{"compound": "Ra2PtH4", "space_group": "I4/mmm", "method": "r2SCAN with spin–orbit coupling", "magnitude of the valence-band spin splitting [meV]": 0.00, "valence-band linear Rashba/Dresselhaus spin-splitting coefficient [eV Å]": 0.00, "magnitude of the conduction-band spin splitting [meV]": 0.00, "coefficient α of the linear-in-k spin splitting in the conduction band [eV Å]": 0.00}
{"compound": "orthorhombic CZGS", "system": "valence-band holes", "method": "r2SCAN with spin–orbit coupling", "remark": "The undoped crystal's own electrons and holes change the coefficient by 10 μV/K or more up to 10¹⁸ per cm³ at 900 K, and the second set's often at heavier doping and lower temperature too. Those values hang on the gap, and on giving electrons and holes the same relaxation time. r2SCAN usually makes a gap too narrow. HSE06 gives these bands a gap of 1.77 eV", "maximum PF/τ at 300 K [×10¹⁰ W/(m K² s)]": 6.6, "maximum PF/τ at 600 K [×10¹⁰ W/(m K² s)]": 22, "maximum PF/τ at 900 K [×10¹⁰ W/(m K² s)]": 38}
{"compound": "thallium hexafluoroantimonate (TlSbF6)", "space_group": "C2/m, No. 12", "system": "(100) slab, 3.8-Å-thick slab", "method": "GGA-PBEsol", "surface ionization potential (IP) [eV]": 8.84}
{"compound": "K3PmHo2Se6", "space_group": "C2/m, No. 12", "method": "HSE", "remark": "4f levels left out", "calculated bandgap energy [eV]": 2.69}
{"compound": "La4Ir", "space_group": "Cmce", "method": "r²SCAN", "total spin magnetic moment with spin-orbit coupling [μB per formula unit]": 0.79}
{"compound": "In4Te3", "space_group": "Pnnm", "method": "rVV10", "formation energy from the elements [eV per atom]": -0.28, "experiment": "formation enthalpy -235.5 kJ/mol (powder, 298.15 K, bomb calorimetry of the reaction with Te to InTe)"}
{"compound": "AgGa5Se4S4", "space_group": "P-42m, No. 111", "method": "r²SCAN", "remark": "signs depend on the cell's orientation", "piezoelectric coefficient e14 [C/m²]": 0.08, "piezoelectric coefficient e36 [C/m²]": 0.13}
{"compound": "InTaI6", "space_group": "C2/m, No. 12", "method": "HSE", "calculated E_g (monolayer) [eV]": 0.25}